Calculated properties

When vanadium on the Zn site in BaLa2ZnS5 in I4/mcm is calculated with r²SCAN with HSE06 band edges (remark: further charges may be stable), the zero-phonon line energy E_ZPL for capture of a hole by the defect with charge 0 is 1.47 eV, the d_FC (hole capture, initial charge state 0) is 0.22 eV, the luminescence band maximum for radiative capture of a hole by the defect with charge 0 is 1.25 eV and the PL FWHM (300 K, hole capture, initial charge 0) is 0.25 eV.
When Sr2Zn3In4Sn in P-4m2 is calculated with r2SCAN, the V/N is 25.1 Å^3/atom.
When Sc4PtCu2Al in R-3m is calculated with r2SCAN, the ρλ figure of merit along the worst transport axis is 18.0 ×10⁻¹⁶ Ω m².
When C13H8ClF2NO in P-1 is calculated with r²SCAN with spin–orbit coupling, the hole-band spin splitting is 0.00 meV, the valence-band spin-splitting constant is 0.00 eV Å, the conduction-electron spin splitting is 0.00 meV and the spin-splitting strength α in the conduction band is 0.00 eV Å.
We ran r2SCAN on Rh2Zn3 in P4/m and found that its Rh 4d PDOS at E_F (states/eV/Rh atom) is 0.32 and its Zn 3d PDOS at E_F (states/eV/Zn atom) is 0.009.
When In4SiS4 in Cc is calculated with r²SCAN+rVV10 and r²SCAN, the second-order elastic constant C11 is 46.1 GPa, the second-order elastic constant C12 is 11.3 GPa, the second-order elastic constant C13 is 24.3 GPa, the second-order elastic constant C22 is 41.3 GPa, the second-order elastic constant C23 is 12.6 GPa and the second-order elastic constant C33 is 36.7 GPa.
We ran r²SCAN with spin–orbit coupling on electrons in NaSr3TaO6 in R-3c and found that its maximum PF/τ at 300 K is 16 ×10¹⁰ W/(m K² s), its maximum PF/τ at 600 K is 24 ×10¹⁰ W/(m K² s) and its maximum PF/τ at 900 K is 25 ×10¹⁰ W/(m K² s).
When YTiIr in P4/nmm is calculated with r2SCAN, the average Y Bader charge is 1.58 e, the average Ti Bader charge is 1.30 e and the average Ir Bader charge is -2.88 e.
When InPO2 in R-3m is calculated with SevenNet-l3i5 (machine-learned potential) (remark: doubtful: it relaxed to a cell whose proportions differ from the given one's by over 8%), the K_0 is 105 GPa.
When NdGaO3 in Pnma is calculated with HSEsol, the Debye temperature is 518 K. Experimentally, it has a Debye temperature of 514.2 K (77 K, from elastic constants, ultrasonic elastic constants).
When CeHgBr6 in P-31m is calculated with r²SCAN+rVV10, the electron effective mass m_n* (density of states) is 31 m0, the effective DOS N_c (T = 300 K) is 4.4e+21 cm^-3, the energy of the next conduction band above the lowest one is 0.12 eV, the hole eff. mass is 3.1 m0, the density-of-states mass m_d* for holes is 13 m0 and the valence-band effective DOS at 300 K is 1.2e+21 cm^-3.
When Ag2InBiCl6 in R3 is calculated with r2SCAN, the ρ is 4.420 g/cm3, the mean distance to the closest neighbouring atom is 2.730 angstrom, the lattice parameter a is 7.150 angstrom, the lattice constant c is 19.15 angstrom and the mean distance between the silver site and the 6 closest atoms is 2.781 angstrom.
We ran r2SCAN on LaZr2Zn in P4mm and found that its plasma frequency is 3.64 eV, its √⟨v_F²⟩ is 3.23 ×10⁵ m/s, its product of resistivity and mean free path is 13.4 ×10⁻¹⁶ Ω m², its ħω_p,min is 2.91 eV, its largest principal plasma frequency is 3.96 eV and its product of bulk resistivity and mean free path (ρ_0λ) along the optimal axis is 11.0 ×10⁻¹⁶ Ω m².
We ran r²SCAN and r²SCAN+rVV10 on MoTe4Br in P-1 and found that its high-frequency relative permittivity is 10.2, its phonon contribution to the static permittivity is 8.44, its n is 3.20, its double refraction is 0.591, its below-bandgap Fresnel reflectance is 0.275 and its optical polarizability is 33.0 Å³ per formula unit.
We ran PET-MAD-S 1.6 (machine-learned potential) on Ga4BiSb3 in P-43m and found that its V/N is 29.7 Å^3/atom.
When Ba7Ga4Sb9 in Pmmn is calculated with r²SCAN+rVV10, the K_0 is 35 GPa.
We ran r²SCAN with spin–orbit coupling on CsKNaBi in P-3m1 and found that its hole-band spin splitting is 0.00 meV, its valence-band spin-splitting constant is 0.00 eV Å, its conduction-electron spin splitting is 0.00 meV and its spin-splitting strength α in the conduction band is 0.00 eV Å.
When In2GaBi3 in I-4m2 is calculated with PBEsol, the K_0 is 38 GPa.
When Bi3WO7 in C2 is calculated with r²SCAN+U, the V/N is 14.8 Å^3/atom.
We ran r2SCAN on Ag3AuZn in C2/m and found that its plasma frequency is 7.36 eV, its √⟨v_F²⟩ is 11.7 ×10⁵ m/s, its product of resistivity and mean free path is 11.1 ×10⁻¹⁶ Ω m², its ħω_p,min is 6.89 eV, its largest principal plasma frequency is 7.68 eV and its product of bulk resistivity and mean free path (ρ_0λ) along the optimal axis is 10.4 ×10⁻¹⁶ Ω m².
When Fe6Co2Al in P-3m1 (j: 1.0, double counting: fixed, bands: r2scan, kelvin: 600) is calculated with r²SCAN+DMFT at 600 K with J = 1 eV and a fixed double counting, paramagnetic, the energy gap from paramagnetic DMFT is 0.0 eV, the max. long-lived local moment m_z (DMFT, PM phase) is 2.48 μB and the largest DMFT instantaneous local moment m_inst along the spin quantisation axis is 2.73 μB.
When In3GaN3Sb in Pmm2 is calculated with HSE06, the θ_D from elastic constants is 290.9 K.
We ran r2SCAN on Ti2Pd2InSb in I-42d and found that its vibrational free energy at 50 K is 31 meV per atom, its vibrational free energy at 100 K is 27 meV per atom, its vibrational free energy at 200 K is 9 meV per atom, its vibrational free energy at 298 K is -21 meV per atom, its vibrational free energy at 600 K is -153 meV per atom and its vibrational free energy at 1000 K is -389 meV per atom.
When Mo0.5W0.5Te2/MoS2 bilayer is calculated with r²SCAN+rVV10 with HSE06 band edges, the CBO (Mo0.5W0.5Te2 relative to MoS2) is 0.470 eV.
When Y3Si2O6Cl5 in C2/m is calculated with r2SCAN, the average Y Bader charge is 2.28 e, the average Si Bader charge is 3.34 e, the average O Bader charge is -1.62 e and the average Cl Bader charge is -0.76 e.
We ran HSE06 on Cs3PrAc2Se6 in C2/m (remark: 4f levels left out) and found that its calculated band gap is 2.99 eV.
We ran r²SCAN with HSE06 band edges on K on Ba's site in Ba2Sn in Pnma (site 4c at 0.02 0.25 0.18) and found that its transition level ε(-1/0) measured from the VBM is 0.01 eV and its transition level ε(-1/0) measured down from the CBM is 0.36 eV.
We ran HSE06 on CaH2 in P4_2/mnm and found that its calculated smallest direct gap is 4.08 eV, its ρ is 1.48 g/cm3 and its decomposition energy ΔE_d (compound minus competing phases) is 110 meV per atom. Experimentally, CaH2 (distorted PbCl2 type, Pnma) has a density of 1.9 g/cm³.
We ran r2SCAN on YHf2Co3 in P4/mmm and found that its V/N is 16.9 Å^3/atom.
We ran r2SCAN on ZrPd6Pt in P4/mmm and found that its ρλ figure of merit along the worst transport axis is 14.1 ×10⁻¹⁶ Ω m².
We ran r2SCAN on Ti6RuSi2 in P-62m and found that its DOS at the Fermi level is 0.92 per eV per atom.
When MnNiPdGa in F-43m is calculated with r2SCAN, the V/N is 13.4 Å^3/atom.